Simulation summary

Task: estimate the DFT (r2SCAN) result for AuCs3Ge4 (Pmmn).
Answer: incompressibility 18 GPa

Task: estimate the DFT (r2SCAN) result for AlRhLa (Pnma).
Answer: incompressibility 90 GPa

Task: estimate the r2SCAN+U result for V2Sc2O7 (Fd-3m).
Answer: incompressibility 223 GPa

Q: What does DFT (r2SCAN) give for zinc(II) carbonate (Pnma)?
A: The incompressibility is 129 GPa.
Measurements on ZnCO3 (R-3c) find a bulk modulus of 124 GPa (compression equation of state).

Q: What does DFT (r2SCAN) give for Cu2Na2Si4O11 (P-1)?
A: The incompressibility is 63 GPa.

Q: What does r2SCAN+rVV10 give for CaSr2Se3 (Immm)?
A: The incompressibility is 49 GPa.

Q: What does DFT (r2SCAN) give for InRhTi2 (P4/mmm)?
A: The incompressibility is 131 GPa.

Task: estimate the r2SCAN+U result for VScYO4 (Pnma).
Answer: incompressibility 173 GPa

Task: estimate the DFT (r2SCAN) result for ThFeCH (Pmmm).
Answer: incompressibility 147 GPa

Q: What does PET-OMat-S (machine-learned potential) give for VCu2 (Immm)?
A: The incompressibility is 161 GPa.

Task: estimate the DFT (r2SCAN) result for B20 FeGe (P213).
Answer: incompressibility 106 GPa
Experiment gives it a bulk modulus of 147 GPa (cubic B20, 82 K, high-pressure synchrotron powder diffraction).

Task: estimate the DFT (r2SCAN) result for AuPd3Mg2 (Cmmm).
Answer: incompressibility 128 GPa

Task: estimate the DFT-PBEsol result for HfNbTa2N4 (Pmm2).
Answer: incompressibility 323 GPa

Q: What does DFT (r2SCAN) give for Cu2LiS2 (I-42d)?
A: The incompressibility is 79 GPa.

Task: estimate the DFT-PBEsol result for WAu2Se (R-3m).
Answer: incompressibility 136 GPa

Q: What does DFT (r2SCAN) give for Zn3Hf2Sc (P4/mmm)?
A: The incompressibility is 109 GPa.

Task: estimate the SG4 result for Zn3PtBa (Pm-3m).
Answer: incompressibility 71 GPa

Q: What does DFT-PBEsol give for W8Al3Ga (Immm)?
A: The incompressibility is 229 GPa.

Task: estimate the DFT (r2SCAN) result for VBiAgO5 (P-1).
Answer: incompressibility 58 GPa

Task: estimate the DFT (r2SCAN) result for VLa2LiO6 (P-1).
Answer: incompressibility 103 GPa

Q: What does DFT (r2SCAN) give for ZnCu6Pd (P-6m2)?
A: The incompressibility is 159 GPa.

Task: estimate the DFT (r2SCAN) result for SnZnY (P63/mmc).
Answer: incompressibility 71 GPa

Q: What does DFT (r2SCAN) give for MgTiIr4Zn2 (P4/mmm)?
A: The incompressibility is 217 GPa.

Task: estimate the DFT (r2SCAN) result for BaCuMg2Se4 (Cmcm).
Answer: incompressibility 53 GPa

Q: What does r2SCAN+rVV10 give for U2BaTe5 (I4/mcm)?
A: The incompressibility is 42 GPa.

Q: What does r2SCAN+U give for Rh2GaFeO6 (R3)?
A: The incompressibility is 238 GPa.

Q: What does DFT (r2SCAN) give for silver cobalticyanide (P-31m)?
A: The incompressibility is 25 GPa.
Measurements on Ag3Co(CN)6 (P-31m) find a bulk modulus of 6.5 GPa.

Q: What does r2SCAN+rVV10 give for Ni5GeTe2 (I4/mmm)?
A: The incompressibility is 53 GPa.

Task: estimate the DFT (r2SCAN) result for ZnNi4Y2Si3 (P-4m2).
Answer: incompressibility 142 GPa

Task: estimate the DFT (r2SCAN) result for K2Cu(SeO4)2·6H2O (P21/c).
Answer: incompressibility 25 GPa

Q: What does DFT (r2SCAN) give for gadolinium orthosilicate (C2/c)?
A: The incompressibility is 86 GPa.

Q: What does r2SCAN+rVV10 give for Ti3Pb2O8 (C2/m)?
A: The incompressibility is 95 GPa.